hexagonal Ti5Si3: calculated and measured properties

### Formation energy
| source | value | notes |
|---|---|---|
| expt. | -579 kJ/mol, or -0.75 eV/atom | formation enthalpy, hexagonal |
| expt. | -624 kJ/mol, or -0.809 eV/atom | formation enthalpy, mass spectrometry |
| expt. | -138.5 kcal/mol, or -0.7507 eV/atom | formation enthalpy, 298 K |
| expt. | -138.4 kcal/mol, or -0.7502 eV/atom | formation enthalpy, 298 K |
| vdW-DF-cx | -0.805 eV/atom | calculated |
| LDA | -0.835 eV/atom | calculated |
| vdW-DF3-opt2 | -0.771 eV/atom | calculated |
| HSE06 | -0.826 eV/atom | calculated |
| BLYP | -0.596 eV/atom | calculated |
| PBEsol | -0.829 eV/atom | calculated |
| PBE | -0.774 eV/atom | calculated |
| HSEsol | -0.873 eV/atom | calculated |
| optB88-vdW | -0.716 eV/atom | calculated |
| r²SCAN | -0.802 eV/atom | calculated |
| PET-MAD-S 1.6 (machine-learned potential) | -0.814 eV/atom | calculated |
| r²SCAN+rVV10 | -0.819 eV/atom | calculated |
| vdW-DF2 | -0.53 eV/atom | calculated |
| r²SCAN+D3 | -0.835 eV/atom | calculated |

### Melting point
| source | value | notes |
|---|---|---|
| expt. | 2130 °C, or 2403 K | Mn5Si3 type |
| expt. | 2390 K | - |
| expt. | 2120 °C, or 2393 K | D8_8 (Mn5Si3 type), congruent maximum, at 27.79 wt% Si within homogeneity range, thermal analysis |
| PET-MAD, by thermodynamic integration, by a universal potential | 2566 K | calculated |